DFT results

When orthorhombic cobalt digermanide (CoGe2) (space group #64) is calculated with r²SCAN, the convex hull distance ΔE_hull is 60 meV per atom, the atomisation energy per atom is 4.17 eV atom⁻¹, the DOS at the Fermi level is 0.33 per eV per atom, the bare electronic specific heat coefficient γ is 2.37 mJ/(mol K²) and the density is 8.00 g/cm³. Experimentally, CoGe2 (face-centered orthorhombic) has a density of 7.5 g/cm³.

When hexagonal intermetallic Hf3NiCu2Zn3 (space group #189) is calculated with r²SCAN, the convex hull distance ΔE_hull is 42 meV per atom, the atomisation energy per atom is 4.28 eV atom⁻¹, the DOS at the Fermi level is 0.72 per eV per atom, the bare electronic specific heat coefficient γ is 15.30 mJ/(mol K²), the density is 10.95 g/cm³ and the formation energy E_f calculated with spin–orbit coupling (SOC) is -0.291 eV atom⁻¹.

When rhombohedral YScSbSe (space group #160) is calculated with r2SCAN+rVV10, the convex hull distance ΔE_hull is 104 meV per atom, the atomisation energy per atom is 5.05 eV atom⁻¹, the DOS at the Fermi level is 0.46 per eV per atom, the bare electronic specific heat coefficient γ is 4.36 mJ/(mol K²), the density is 5.61 g/cm³ and the formation energy E_f calculated with spin–orbit coupling (SOC) is -1.535 eV atom⁻¹.

We ran r²SCAN on orthorhombic intermetallic Zr2Rh3Ir3 (space group #47) and found that its convex hull distance ΔE_hull is 0.0 meV per atom, its atomisation energy per atom is 6.91 eV atom⁻¹, its DOS at the Fermi level is 0.68 per eV per atom, its bare electronic specific heat coefficient γ is 12.88 mJ/(mol K²), its density is 14.47 g/cm³ and its formation energy E_f calculated with spin–orbit coupling (SOC) is -0.769 eV atom⁻¹.

We ran r²SCAN on tetragonal intermetallic Sc2MnPd (space group #123) and found that its convex hull distance ΔE_hull is 50 meV per atom, its atomisation energy per atom is 4.32 eV atom⁻¹, its DOS at the Fermi level is 0.81 per eV per atom, its bare electronic specific heat coefficient γ is 7.60 mJ/(mol K²) and its density is 5.66 g/cm³.

When monoclinic intermetallic La4Ir2Au5 (space group #10) is calculated with r²SCAN, the convex hull distance ΔE_hull is 57 meV per atom, the atomisation energy per atom is 5.09 eV atom⁻¹, the DOS at the Fermi level is 0.47 per eV per atom, the bare electronic specific heat coefficient γ is 12.3 mJ/(mol K²), the density is 11.86 g/cm³ and the formation energy E_f calculated with spin–orbit coupling (SOC) is -0.804 eV atom⁻¹.

We ran r²SCAN on orthorhombic CeCo2GeN (space group #63) and found that its convex hull distance ΔE_hull is 29 meV per atom, its atomisation energy per atom is 5.11 eV atom⁻¹, its DOS at the Fermi level is 0.62 per eV per atom, its bare electronic specific heat coefficient γ is 7.35 mJ/(mol K²) and its density is 8.29 g/cm³.

When YAgGe2 (space group P4/mmm) is calculated with r²SCAN, the convex hull distance ΔE_hull is 166 meV per atom, the atomisation energy per atom is 4.06 eV atom⁻¹, the DOS at the Fermi level is 0.39 per eV per atom, the bare electronic specific heat coefficient γ is 3.68 mJ/(mol K²) and the density is 7.17 g/cm³.

We ran r²SCAN on tetragonal neptunium nickel silicide NpNiSi3 (space group #107) and found that its convex hull distance ΔE_hull is 5 meV per atom, its atomisation energy per atom is 5.20 eV atom⁻¹, its DOS at the Fermi level is 0.30 per eV per atom, its bare electronic specific heat coefficient γ is 3.60 mJ/(mol K²), its density is 8.00 g/cm³ and its formation energy E_f calculated with spin–orbit coupling (SOC) is -0.576 eV atom⁻¹.

We ran r²SCAN on orthorhombic intermetallic Zr6InBi (space group #38) and found that its convex hull distance ΔE_hull is 39 meV per atom, its atomisation energy per atom is 5.12 eV atom⁻¹, its DOS at the Fermi level is 0.68 per eV per atom, its bare electronic specific heat coefficient γ is 12.88 mJ/(mol K²), its density is 7.93 g/cm³ and its formation energy E_f calculated with spin–orbit coupling (SOC) is -0.257 eV atom⁻¹.

We ran r²SCAN on Ga6Ge5 (space group R-3c) and found that its convex hull distance ΔE_hull is 70 meV per atom, its atomisation energy per atom is 3.24 eV atom⁻¹, its DOS at the Fermi level is 0.003 per eV per atom, its bare electronic specific heat coefficient γ is 0.08 mJ/(mol K²) and its density is 5.87 g/cm³.

We ran r2SCAN+rVV10 on Y5BiSe5 (space group C2/m) and found that its convex hull distance ΔE_hull is 53 meV per atom, its atomisation energy per atom is 5.36 eV atom⁻¹, its DOS at the Fermi level is 0.31 per eV per atom, its bare electronic specific heat coefficient γ is 8.0 mJ/(mol K²), its density is 5.84 g/cm³ and its formation energy E_f calculated with spin–orbit coupling (SOC) is -1.926 eV atom⁻¹.

When orthorhombic La4P3Cl (space group #65) is calculated with r2SCAN+rVV10, the convex hull distance ΔE_hull is 0.0 meV per atom, the atomisation energy per atom is 5.57 eV atom⁻¹, the DOS at the Fermi level is 0.37 per eV per atom, the bare electronic specific heat coefficient γ is 6.96 mJ/(mol K²) and the density is 5.25 g/cm³.

When CuTi2S4 (space group R-3m) is calculated with r²SCAN, the convex hull distance ΔE_hull is 22 meV per atom, the atomisation energy per atom is 4.92 eV atom⁻¹, the DOS at the Fermi level is 0.41 per eV per atom, the bare electronic specific heat coefficient γ is 6.79 mJ/(mol K²) and the density is 3.87 g/cm³. In the lab, CuTi2S4 (Fd-3m) shows a Sommerfeld coefficient of 23.87 mJ/(mol K²) (below 10 K, by relaxation calorimetry, on a polycrystal).

When inverse Heusler Mn2CoSi is calculated with r²SCAN, the convex hull distance ΔE_hull is 71 meV per atom, the atomisation energy per atom is 4.28 eV atom⁻¹, the DOS at the Fermi level is 0.46 per eV per atom, the bare electronic specific heat coefficient γ is 4.32 mJ/(mol K²) and the density is 7.30 g/cm³.

We ran r²SCAN on tetragonal intermetallic PdPt2Cu9 (space group #123) and found that its convex hull distance ΔE_hull is 2 meV per atom, its atomisation energy per atom is 4.35 eV atom⁻¹, its DOS at the Fermi level is 0.38 per eV per atom, its bare electronic specific heat coefficient γ is 10.8 mJ/(mol K²), its density is 11.86 g/cm³ and its formation energy E_f calculated with spin–orbit coupling (SOC) is -0.131 eV atom⁻¹.

When orthorhombic intermetallic La3Cu9Ga2 (space group #71) is calculated with r²SCAN, the convex hull distance ΔE_hull is 70 meV per atom, the atomisation energy per atom is 3.97 eV atom⁻¹, the DOS at the Fermi level is 0.51 per eV per atom, the bare electronic specific heat coefficient γ is 16.9 mJ/(mol K²) and the density is 7.71 g/cm³.

We ran r²SCAN on Ti2AlSi2 (space group P4/mbm) and found that its convex hull distance ΔE_hull is 71 meV per atom, its atomisation energy per atom is 5.04 eV atom⁻¹, its DOS at the Fermi level is 0.51 per eV per atom, its bare electronic specific heat coefficient γ is 6.00 mJ/(mol K²) and its density is 4.01 g/cm³.

We ran r²SCAN on cubic intermetallic La6Pt13Zn4 (space group #229) and found that its convex hull distance ΔE_hull is 0.0 meV per atom, its atomisation energy per atom is 5.57 eV atom⁻¹, its DOS at the Fermi level is 0.43 per eV per atom, its bare electronic specific heat coefficient γ is 23.5 mJ/(mol K²), its density is 13.13 g/cm³ and its formation energy E_f calculated with spin–orbit coupling (SOC) is -1.037 eV atom⁻¹.

When rhombohedral calcium palladium antimonide Ca2Pd3Sb (space group #166) is calculated with r²SCAN, the convex hull distance ΔE_hull is 39 meV per atom, the atomisation energy per atom is 3.99 eV atom⁻¹, the DOS at the Fermi level is 0.41 per eV per atom, the bare electronic specific heat coefficient γ is 5.82 mJ/(mol K²), the density is 7.13 g/cm³ and the formation energy E_f calculated with spin–orbit coupling (SOC) is -0.820 eV atom⁻¹.

We ran r²SCAN on Ti4CrZn3 (space group P4/mmm) and found that its convex hull distance ΔE_hull is 28 meV per atom, its atomisation energy per atom is 3.50 eV atom⁻¹, its DOS at the Fermi level is 0.51 per eV per atom, its bare electronic specific heat coefficient γ is 9.52 mJ/(mol K²) and its density is 6.01 g/cm³.

We ran r²SCAN on hexagonal intermetallic V3Pd4 (space group #191) and found that its convex hull distance ΔE_hull is 123 meV per atom, its atomisation energy per atom is 4.50 eV atom⁻¹, its DOS at the Fermi level is 0.87 per eV per atom, its bare electronic specific heat coefficient γ is 14.28 mJ/(mol K²) and its density is 9.75 g/cm³.

When rhombohedral lanthanum yttrium sulfide La5Y3S8 (space group #166) is calculated with r²SCAN, the convex hull distance ΔE_hull is 9 meV per atom, the atomisation energy per atom is 5.84 eV atom⁻¹, the DOS at the Fermi level is 0.50 per eV per atom, the bare electronic specific heat coefficient γ is 18.9 mJ/(mol K²) and the density is 5.30 g/cm³.

We ran r²SCAN on tetragonal barium iron germanide BaFeGe3 (space group #107) and found that its convex hull distance ΔE_hull is 180 meV per atom, its atomisation energy per atom is 3.89 eV atom⁻¹, its DOS at the Fermi level is 0.37 per eV per atom, its bare electronic specific heat coefficient γ is 4.40 mJ/(mol K²) and its density is 6.39 g/cm³.